Within r2SCAN+U+rVV10, Ti2CsCl7 (space group P2/c) (remark: without LO-TO splitting) is found to have a highest-frequency Γ mode without LO–TO splitting of 383 cm^-1.
GaIn3Te2SeS (space group Cm) (sheared by +2.25% between the [001] and [010] axes) was studied in r2SCAN+D3(BJ), where its lowest ω_opt(Γ) (< 0 if imaginary) equals 39.10 cm^-1.
C4H10N2O4 (space group Pccn) was studied in r2SCAN+D3(BJ), where its average volume per atom equals 8 Å³ per atom. In experiments on it, the volume is 8.60 Å³/atom (293 K, diffraction).
C16H10CoN12 (space group C2/m) was studied in r2SCAN+rVV10 (remark: has imaginary modes; without LO-TO splitting), where its highest-frequency Γ mode without LO–TO splitting equals 3264 cm^-1.